At the r2SCAN level, Tl2RhNp3O12 (space group P1, No. 1) shows a formation energy of -2.26 eV per atom.

According to B3LYP, K2EuGeSe5 (space group P21/c, No. 14) has a formation energy of -1.17 eV per atom.

According to PBEsol, ScIn2YN4 (space group R3m, No. 160) has a formation energy of -0.91 eV per atom.

According to r2SCAN+U, Ba2Mn(BO3)2 (space group R-3m, No. 166) has a formation energy of -2.90 eV per atom.

According to r2SCAN, LaRh4O8 (space group C2/m, No. 12) has a formation energy of -1.40 eV per atom.

Measurements on LiFePO4 (Pnma) find a formation enthalpy of -1616 kJ/mol (high-temperature drop calorimetry). At the r2SCAN+rVV10 level, alpha-lithium iron phosphate shows a formation energy of -2.25 eV per atom.

At the RPA@r2SCAN level, SrPdSb (space group P63/mmc) shows a formation energy of -0.96 eV per atom.

At the r2SCAN level, Sr2Ir3ZnSb4 (space group P-4m2, No. 115) shows a formation energy of -0.56 eV per atom.

At the r2SCAN+D3(BJ) level, WMoP2Br2 (space group P3m1) shows a formation energy of -0.26 eV per atom.

At the AM05 level, Pd2Bi (space group Cmc21) (remark: doubtful: it includes the strain energy of another functional's geometry) shows a formation energy of -0.17 eV per atom.

According to r2SCAN, Ti3N3Te (space group P4/mmm, No. 123) (nonmagnetic calculation) has a formation energy of -1.58 eV per atom.

According to r2SCAN, Gd2Si2O7 (gadolinium pyrosilicate) (space group P-1, No. 2) has a formation energy of -3.44 eV per atom.